chromium(III) vanadate in Cc | PBE | computed minimum direct energy gap: 0.63 eV
NiAl2 in Fm-3m | phonons alone in r2SCAN, at 300 K | mean free path of conduction electrons at 300 K with the r2SCAN meta-GGA: 14.0 nm
LaRhAs in I4$_{1}$md | r2SCAN | computed electronic band gap: 0.0 eV
Nb$_{2}$Fe$_{3}$Si in P6$_{3}$/mmc, double counting: fixed, kelvin: 600 | PBEsol+DMFT at 600 K with a fixed double counting, paramagnetic | paramagnetic DMFT band gap: 0.0 eV | m*/m$_{DFT}$ from DMFT: 2.3 | Sommerfeld coefficient γ per formula unit from DMFT: 65.4 mJ/(mol K²) | largest persistent on-site moment along one axis in the paramagnetic DMFT solution: 1.0 μ_B | maximum DMFT instantaneous local moment √⟨m_z²⟩: 1.99 μ_B
L12-ordered NiPd$_{3}$, double counting: fixed, kelvin: 600 | PBEsol+DMFT at 600 K with a fixed double counting, paramagnetic | paramagnetic DMFT band gap: 0.0 eV | largest persistent on-site moment along one axis in the paramagnetic DMFT solution: 0.7 μ_B | maximum DMFT instantaneous local moment √⟨m_z²⟩: 1.07 μ_B
zinc-blende indium mononitride | PBE | average volume per atom: 16 Å3/atom [observed: InN (P63mc): volume = 15.39 Å³/atom (diffraction)]
KNaF$_{2}$ in P4/mmm | PBEsol | ω$_{max}$(Γ) of the simulation cell: 296.9 cm-1
moly disulfide, freestanding sheet, bilayer, 0° twist, S at the hollow site | PBE+D3(BJ) | bilayer binding energy: 0.503 J/m^2
Ge$_{2}$STe in R$\bar{3}$m | r2SCAN | average volume per atom: 23 Å3/atom
tungsten sulfide selenide in C2/m, freestanding sheet, 4-layer-thick film | SevenNet-0+D3(BJ) (machine-learned potential) | cleavage energy: 0.5 J/m^2
AgHf$_{2}$N$_{3}$ in R$\bar{3}$m, (11$\bar{2}$0) facet, film thickness 8.2 Å | PBEsol | surface energy γ: 2.0 J/m^2
WMoC in P3m1, at the lattice parameters of HfMoC | PBEsol | basal-plane resistivity scaling figure of merit (ρ$_{0λ}$): 9.289 10⁻¹⁶ Ω m² | ρλ figure of merit for c-axis transport: 6.414 10⁻¹⁶ Ω m²
Y$_{2}$Ni$_{2}$C in P6$_{3}$/mmc | r2SCAN | D$_{calc}$: 6.02 g/cc | cohesion energy: 5.34 eV/atom | DOS(E$_{F}$): 0.05 per eV per atom
CrAsP in C2/m | r2SCAN | maximum on-site magnetic moment: 1.23 μ_B | saturation magnetisation μ_0M_s: 0.00 T | absolute value of the spin polarization at E$_{F}$: 0.0 % | ferromagnetic stabilization energy relative to the lowest competing magnetic order: -43 meV per magnetic atom
Co$_{3}$Ge$_{2}$Se$_{2}$ in R$\bar{3}$m, +1.2% [0001] uniaxial strain | PBEsol | DOS near E$_{F}$ (about ±0.2 eV): 0.667 states/eV per atom | elastic strain energy: 1.083 meV per atom | longitudinal stress in uniaxial tension (+) or compression (−): 1.967 GPa
Rb$_{2}$Sc$_{2}$SnSe$_{5}$ in P2$_{1}$/m, gap: HSE06, wavelength: 589, thickness: 500 | r2SCAN+rVV10 | computed Kane energy E$_{P}$ of the lowest direct interband transition: 0.43 eV
KNb$_{3}$Se$_{6}$ in P6$_{3}$22 | r2SCAN | maximum on-site magnetic moment: 0.41 μ_B | saturation magnetisation μ_0M_s: 0.00 T | absolute value of the spin polarization at E$_{F}$: 0.0 % | ferromagnetic stabilization energy relative to the lowest competing magnetic order: 0.0 meV per magnetic atom
antifluorite dilithium telluride, +2.4% [111] uniaxial strain | PET-OMAD-S+D3(BJ) (machine-learned potential) | average volume per atom: 21 Å3/atom [observed: unstrained Li2Te (Fm-3m): volume = 22.93 Å³/atom (diffraction)]
HfTi$_{2}$S$_{6}$ in P2$_{1}$/m | r2SCAN | electronic part of the relative permittivity (ε$_{el}$): 11.05 | frequency of the lowest Γ-point optical mode: 31 cm-1 | ω$_{max}$(Γ) with LO–TO splitting: 381 cm-1 | average frequency ω$_{avg}$ of the polar lattice vibrations: 92 cm-1
RbKCl in P4/nmm | r2SCAN+rVV10 | single-layer E$_{vac}$ − E$_{VBM}$ (E$_{vac}$ − E$_{F}$ for a metal): 2.29 eV | vacuum level difference across the freestanding monolayer: 0.00 eV | computed band gap increase from bulk to freestanding monolayer: 0.00 eV | total magnetic moment per area of an isolated single layer: 0 μB per nm² | energy of exfoliation: 15.1 meV/Å²
KAsS$_{2}$ in C2/c | r2SCAN | electronic part of the relative permittivity (ε$_{el}$): 5.17
W$_{4}$Ti in R$\bar{3}$m | PET-OMAD-S (machine-learned potential) | minimum optical phonon frequency ω$_{min}$ at the Γ point (imaginary modes negative): 151.2 cm-1
tetragonal platinous sulfide | HSE06@PBE | computed electronic band gap: 1.6 eV [observed: optical gap = 0.8 eV (300 K, direct)]
NaTiO(AsO$_{4}$) in P2$_{1}$/c | r2SCAN | net magnetization: 0.0 μ_B/atom
Al$_{2}$AsP in P$\bar{4}$m2 | PBE | directionally averaged hole effective mass (harmonic mean): 0.280 m0 | mixing energy relative to AlAs and AlP in the F$\bar{4}$3m structure: 8.237 meV per atom
keatite (silicon(IV) oxide) | r2SCAN | D$_{calc}$: 2.44 g/cc | decomposition energy ΔE$_{d}$ (compound minus competing phases): 11 meV per atom | cohesion energy: 6.46 eV/atom [observed: SiO2 (amorphous, fused quartz glass): density = 2.2 g/cm³ (293 K); SiO2 (amorphous, silica glass): cohesive energy = 6.42 eV per atom (mean atomisation enthalpy)]
RbCuCd(CN)4 in I-4m2 | r2SCAN | D$_{calc}$: 2.43 g/cc | decomposition energy ΔE$_{d}$ (compound minus competing phases): 401 meV per atom | cohesion energy: 4.77 eV/atom
hexagonal Cs2NaFeF6 in R-3m | r2SCAN+U (remark: the magnetic order is undecided) | maximum on-site magnetic moment: 4.11 μ_B | saturation magnetisation μ_0M_s: 0.00 T | ferromagnetic stabilization energy relative to the lowest competing magnetic order: 0.0 meV per magnetic atom
Cs2TlLuF6 in Fm-3m | r2SCAN+rVV10 | average volume per atom: 22 Å3/atom
AlSb in F-43m | vdW-DF2 | Voigt–Reuss–Hill shear modulus: 26.73 GPa | Young's modulus (Voigt–Reuss–Hill average): 65.49 GPa | c$_{11}$: 64.99 GPa | c$_{12}$: 27.06 GPa | c$_{44}$: 33.64 GPa [observed: shear modulus = 31.9 GPa, Young's modulus = 79.4 GPa (zincblende, isotropic polycrystal average), C11 = 87.69 GPa (zinc blende, 300 K), C12 = 43.41 GPa (single crystal, 298 K), C44 = 41.6 GPa (300 K)]
lead(II) zirconate in P4mm | WC (remark: doubtful: it includes the strain energy of another functional's geometry) | formation energy per atom: -2.7 eV/atom
AuCd in P6$_{3}$/mmc | r2SCAN | D$_{calc}$: 13.61 g/cc | decomposition energy ΔE$_{d}$ (compound minus competing phases): 94 meV per atom | cohesion energy: 2.37 eV/atom | DOS(E$_{F}$): 0.35 per eV per atom [observed: AuCd (trigonal, P31m): density = 14.02 g/cm³ (298 K, X-ray density, X-ray diffraction)]